Simulation summary

| crystal | space group | system | measured | method | remark | result |
|---|---|---|---|---|---|---|
| C2 I1 Lu3 | P-3m1 | - | - | PET-OMAD-S (machine-learned potential) | - | shear modulus (Hill average) 65.24 GPa; Young's modulus (Hill average) 156.3 GPa; elastic constant C11 193.6 GPa; elastic constant C12 37.56 GPa; elastic constant C13 36.23 GPa; elastic constant C33 169.6 GPa |
| Mo1 N2 Ti1 | R3m | - | - | PBEsol | - | lowest optical phonon at the zone centre (negative if imaginary) 127.3 cm⁻¹ |
| Be1 Rb2 Se2 | Ibam | - | - | r2SCAN+rVV10 | - | formation energy -1.23 eV per atom |
| Mn1 O4 Sn1 | P21/c | - | - | a Pourbaix diagram (r2SCAN+U, with tabulated energies of ions and oxides) | - | largest share of its atoms other than O and H that dissolve or leave as gas at pH 0 from 1.23 to 1.8 V 50 %; volume of the solids with oxygen that it turns into where it is least stable at pH 0 from 1.23 to 1.8 V, over its own 0.6; largest driving force to decompose in water at pH 0 from 1.23 to 1.8 V 0.16 eV per atom |
| N2 Te1 Zr2 | P63/mmc | temperature: 300 | - | Boltzmann equation in PET-MAD, on a structure that the potential relaxed and DFT didn't | - | share of the lattice thermal conductivity that is tunnelling between modes at 300 K by the Boltzmann equation in a learned potential 1 %; share of the heat-carrying phonons' scattering that is by four-phonon collisions at 300 K by the Boltzmann equation in a learned potential 5 %; free path beyond which half of the heat is carried at 300 K by the Boltzmann equation in a learned potential 35.1 nm |
| Ba1 Rh1 | Cmcm | - | - | PBE | - | density 6.42 g/cm³; cohesive energy 3.98 eV/atom; states at Fermi level 0.74 per eV per atom |
| Al1 B4 Mg1 | P6/mmm | - | - | r²SCAN | - | density 2.94 g/cm³; energy above competing phases -29 meV/atom; cohesive energy 5.19 eV/atom; states at Fermi level 0.11 per eV per atom |
| I1 Li1 | P63mc | - | - | vdW-DF-cx | - | lowest optical phonon at the zone centre (negative if imaginary) 24.71 cm⁻¹ |
| Cs1 F4 Tl1 | I4/mcm | - | Cs1 F4 Tl1 (Pca21): density 5.86 g/cm³ (X-ray) | r²SCAN | - | density 5.73 g/cm³; energy above competing phases 23 meV/atom; cohesive energy 3.43 eV/atom |
| Ca3 O6 U1 | R-3 | - | - | r²SCAN | - | density 4.95 g/cm³; energy above competing phases -44 meV/atom; cohesive energy 6.30 eV/atom |
| C2 Mg1 | P42/mnm | - | density 2.1 g/cm³ (tetragonal) | r²SCAN | - | density 2.10 g/cm³; energy above competing phases 310 meV/atom; cohesive energy 5.34 eV/atom |
| As2 Ca1 O6 | P-31m | - | - | r2SCAN+rVV10 | - | density 4.64 g/cm³; energy above competing phases -84 meV/atom; cohesive energy 4.82 eV/atom |
| NaHF2 | I4/mcm | - | - | HSE06@PBE | - | computed band gap 9.20 eV |
| Ba2 Cu1 O6 Ta1 | Fm-3m | - | - | r²SCAN | - | density 7.79 g/cm³; energy above competing phases 36 meV/atom; cohesive energy 5.90 eV/atom |
| Cu2 K1 S2 | P-3m1 | - | - | r²SCAN | - | density 3.97 g/cm³; energy above competing phases 33 meV/atom; states at Fermi level 0.73 per eV per atom |
| F6 Li3 Mo1 | R3 | - | - | r2SCAN+U | the magnetic order is undecided | magnetic moment 0.30 μB per atom |
| As1 Rh1 Sb1 | P21/c | - | band gap 0.4 eV (ceramic, 300 to 500 K, approximate thermal gap, sintered sample, resistivity vs temperature) | HSE06 | - | computed least direct gap 0.75 eV |
| Li5 Na1 O3 | R-3m | - | - | r²SCAN | - | density 1.99 g/cm³; energy above competing phases 53 meV/atom; cohesive energy 3.77 eV/atom |
| La1 O4 Sr1 Ti1 | I4mm | - | - | r²SCAN | - | largest atomic moment 0.53 μB; magnetisation 0.00 T; size of the spin polarisation at Fermi level 0.0 %; lead of parallel spins over the best other order -7 meV per magnetic atom |
| P2 Pd3 S8 | P-3m1 | substitutional Si impurity at the P site (Si_P), 1 out of 4 | - | r2SCAN+D3(BJ) | - | lattice constant a 6.840 Å; lattice constant c 7.154 Å; mean distance from the doped site to its 4 nearest neighbours 2.127 Å; change in volume per atom -1.837 % |
| Te1 Th1 | P63/mmc | - | Te1 Th1 (Pm-3m): volume 28.27 Å³/atom (diffraction) | r²SCAN | - | volume 31.2 Å³ per atom |
| rocksalt CsF | - | 1 GPa | CsF (NaCl structure, Fm-3m) at ambient pressure: shear modulus 9.61 GPa (polycrystal, 298 K, Voigt-Reuss-Hill average of single-crystal constants, from single-crystal elastic constants), Young's modulus 25.41 GPa (polycrystal, 298 K, Voigt-Reuss-Hill average of single-crystal constants, from single-crystal elastic constants), C11 44.06 GPa (single crystal, 298 K, adiabatic, ultrasonic), C12 13.8 GPa (single crystal, 298 K, adiabatic, ultrasonic) | PBEsol | - | hole mass (harmonic mean over directions) 1.696 m_e; shear modulus (Hill average) 11.62 GPa; Young's modulus (Hill average) 31.00 GPa; elastic constant C11 61.62 GPa; elastic constant C12 15.96 GPa |
| CdI2-type HfSe2 | - | 2D sheet, 2 monolayers | - | PBE+D3(BJ) | - | cleavage energy 0.46 J/m² |
| Au3 Ir1 Lu4 | Im-3m | - | - | r²SCAN | - | density 14.87 g/cm³; cohesive energy 5.25 eV/atom; states at Fermi level 0.52 per eV per atom |